At the r2SCAN level, fergusonite lanthanum orthoniobate in C2/c shows a volume of 14.0 Å³/atom. When LaNbO4 (C2/c) is measured, the volume is 13.95 Å³/atom (diffraction).
At the PBEsol level, HfWSi in P3m1 shows a volume of 17.4 Å³/atom.
At the r2SCAN level, CdInAlO₄ in R3m (remark: doubtful: it includes the strain energy of another functional's geometry) shows a formation energy of -2.15 eV/atom.
According to r2SCAN, Pr2Lu3Au4 in P63/mcm has a density of 11.44 g/cm³, an energy above competing phases of 121 meV/atom and a states at Fermi level of 0.77 per eV per atom.